Computed values

| formula | space group | case | method | bulk modulus K [GPa] | experiment |
|---|---|---|---|---|---|
| Ba₄Ge₃S₉Cl₂ | No. 173 | - | r2SCAN+rVV10 | 29 | - |
| Au₂Ag₆As | No. 71 | in the Au₂Ag₆Sb lattice | DFT-r2SCAN | 83 | - |
| Hf₂ZrGeO₈ | No. 121 | - | DFT-r2SCAN | 224 | - |
| cerium hexaboride (CeB₆) | No. 221 | - | rev-vdW-DF2 | 175 | bulk modulus 168 GPa (200 K, from elastic constants) |
| Ti₅Fe₄Ni | No. 123 | - | DFT-PBEsol | 202 | - |
| MnAl₂B₆ | No. 166 | - | DFT-r2SCAN | 190 | - |
| Ba3Sn2 | R-3 | - | DFT-r2SCAN | 20 | - |
| BaFeO₃ | No. 221 | - | DFT-PBEsol | 161 | bulk modulus 120 GPa (powder X-ray diffraction in a diamond-anvil cell to 50 GPa) |
| ordered In₁.₅Ga₀.₅O₃ | No. 148 | - | DFT-r2SCAN | 178 | - |
| In₅AlP₆ | No. 156 | - | PET-OMAD-S (machine-learned potential) | 66 | - |
| LuNbGe | No. 129 | - | r2SCAN+rVV10 | 118 | - |
| V₃P₂ | No. 83 | - | DFT-r2SCAN | 158 | - |
| LaAu | No. 62 | - | DFT-r2SCAN | 72 | - |
| Ti5VC6 | C2/m | - | DFT-r2SCAN | 273 | - |
| In₇Te₁₀ | No. 155 | - | r2SCAN+rVV10 | 20 | - |
| NbW₄Si₁₀ | No. 139 | - | DFT-r2SCAN | 223 | - |
| LaYCo₂Ge₄ | No. 38 | - | DFT-r2SCAN | 103 | - |
| Zr6MoSb2 | P-62m | - | DFT-r2SCAN | 116 | - |
| Ti₂Rh₉Cu | No. 123 | - | DFT-r2SCAN | 249 | - |
| hexagonal lanthanum oxide | - | - | RPBE | 105 | bulk modulus 113 GPa (A-type hexagonal) |
| Sr₃AsSb | No. 59 | - | DFT-PBEsol | 35 | - |
| ThTa₂O₇ | No. 12 | - | DFT-r2SCAN | 188 | - |
| CrMo₂Fe₆Si₃ | No. 71 | - | MACE-MPA-0 (machine-learned potential) | 255 | - |
| ThCr2Si2-type SrCo₂Si₂ | No. 139 | - | DFT-PBEsol | 89 | - |
| 12H-Na₂Ba₆Cr₂Ru₂O₁₇ | - | - | DFT-r2SCAN | 80 | - |
| CaInBr₃ | No. 63 | - | r2SCAN+rVV10 | 24 | - |
| Bi₂NiScO₆ | No. 7 | - | r2SCAN+U | 140 | - |
| LuSI | Pmmn | - | r2SCAN+rVV10 | 24 | - |
| YMg11In | C2/m | - | DFT-r2SCAN | 43 | - |
| Zr6RuRh | I4/mmm | - | DFT-r2SCAN | 122 | - |
| ZrTaN3 | Pnma | - | DFT-r2SCAN | 277 | - |
| Nb₄GeB₂As | No. 187 | - | DFT-r2SCAN | 191 | - |